First-principles data

Compound, Space group, Case, Method, Result, experiment
infinite-layer SrCuO2, P4/mmm, +6.75% shear strain between [110] and [001], PET-OMAD-S (machine-learned potential), lowest zone-center optical phonon frequency (negative if imaginary) 130.8 cm-1, -
HfO2(110) [Pca21]/Ca2Al2O5(010) [Ima2] heterojunction, -, -, r2SCAN+rVV10 with HSE06 band edges, valence band offset (HfO2 relative to Ca2Al2O5) -0.58 eV; conduction band offset (HfO2 relative to Ca2Al2O5) 0.17 eV, -
C4H5BrN2S, Pca21, -, r2SCAN+rVV10, C11 30.4 GPa; C12 11.5 GPa; C13 12.4 GPa; C22 15.0 GPa; C23 15.7 GPa; C33 19.3 GPa, -
Co1 Ni1 Pt1, Imm2, -, r2SCAN meta-GGA, atomic volume 12.4 Å^3/atom, -
diniobium pentoxide, P21/m, -, r2SCAN+rVV10, modulus of elasticity in shear 44.9 GPa; modulus of elasticity in tension 107 GPa; Poisson's ratio ν 0.19; ρ_calc 5.11 g/cm3; B 36.2 GPa; A^U 4.1, "Nb2O5 (P2/m): shear modulus 58.5 GPa (polycrystal, 295 K, sonic resonance), Poisson's ratio 0.32 (polycrystal, 295 K, sonic resonance); Nb2O5 (phase not stated): Young's modulus 150 GPa (ceramic, 293 K, hot pressed, approximate value), density 4.47 g/cm³"
YPdZnGe2, I-4m2, -, r2SCAN meta-GGA, n(Y 4d) per atom summed over filled states 2.2; occupied Y 4d band centre relative to EF -2.83 eV; n(Pd 4d) per atom summed over filled states 9.3; occupied Pd 4d band centre relative to EF -3.82 eV; n(Zn 3d) per atom summed over filled states 9.9; occupied Zn 3d band centre relative to EF -8.07 eV, -
Br1 Cl5 Fr2 Sn1, I4mm, -, r2SCAN+rVV10 shifted to the HSE06 gap, refractive index for 589 nm light polarised normal to the c axis 1.81; refractive index for 589 nm light polarised parallel to the c-axis 1.83, -
LiReO4, P-1, -, r2SCAN meta-GGA, distance to the convex hull 0.0 meV atom⁻¹; cohesive energy per atom 5.41 eV atom⁻¹; ρ_calc 4.95 g/cm3; formation energy E_f calculated with spin–orbit coupling (SOC) -1.986 eV atom⁻¹, "density 4.81 g/cm³; LiReO4 (phase not stated): formation enthalpy -253.4 kcal/mol, or -1.831 eV/atom (298 K)"